{"formula": "TaRe2Rh3", "sg": "P2/c", "xc": "r2SCAN meta-GGA", "magnetization M [μB/atom]": 0.00}
{"formula": "L12 Rh3Sc", "xc": "revTPSS", "magnetization M [μB/atom]": 0.00}
{"formula": "CrLi2NaO4", "sg": "I-42m", "xc": "DFT (PBEsol)", "magnetization M [μB/atom]": 0.12}
{"formula": "PdNiF6", "sg": "R-3", "case": "+2.25% shear strain between [0001] and [11-20]", "xc": "LDA+U", "magnetization M [μB/atom]": 0.25, "experiment": "unstrained PdNiF6 (LiSbF6 type, R-3): saturation moment per atom = 0.177 μB (4.2 K, magnetization vs 1/H)"}
{"formula": "NiYC2", "sg": "Amm2", "xc": "r2SCAN meta-GGA", "magnetization M [μB/atom]": 0.00}
{"formula": "potassium ruthenate", "sg": "Pnma", "xc": "r2SCAN meta-GGA", "magnetization M [μB/atom]": 0.00}
{"formula": "ordered CuCoCl3I0.5Br0.5", "sg": "P1", "xc": "HSE06 hybrid DFT", "magnetization M [μB/atom]": 0.67}
{"formula": "Nb6TiTl12Li2O24", "sg": "C2/m", "xc": "HSE06 hybrid DFT", "magnetization M [μB/atom]": 0.00}
{"formula": "RuVB", "sg": "P-62m", "xc": "r2SCAN meta-GGA", "magnetization M [μB/atom]": 0.17}
{"formula": "barium nickel niobate", "sg": "P-3m1", "case": "ε_[11-20] = -2.25%, uniaxial", "xc": "BEEF-vdW", "magnetization M [μB/atom]": 0.13, "experiment": "unstrained Ba3NiNb2O9 (P-3m1): saturation moment per atom = 0.1467 μB (polycrystal, in a saturating field, 1.4 K, high-field DC magnetization)"}
{"formula": "Al2RuO6", "sg": "P-31m", "xc": "r2SCAN meta-GGA", "magnetization M [μB/atom]": 0.22}
{"formula": "HfTi2Mn9", "sg": "C2/m", "xc": "r2SCAN meta-GGA", "magnetization M [μB/atom]": 0.00}